DFT results

Task: estimate the DFT (r2SCAN) result for rhombohedral BaPb₃ (No. 166).
Answer: volume per atom 34 Å3/atom

Task: estimate the DFT (r2SCAN) result for orthorhombic ordered Sr₁.₅Ca₁.₅Ag₂ (No. 38).
Answer: volume per atom 32 Å3/atom

Task: estimate the MACE-MPA-0+D3(BJ) (machine-learned potential) result for Sr2HfO4 (I4/mmm) (at 15 GPa).
Answer: volume per atom 14 Å3/atom

Q: What does r2SCAN+U give for orthorhombic Ni₄Nb₂O₉ (No. 52)?
A: The volume per atom is 11 Å3/atom.
Experimentally, Ni4Nb2O9 (Pbcn) has a volume of 10.57 Å³/atom (diffraction).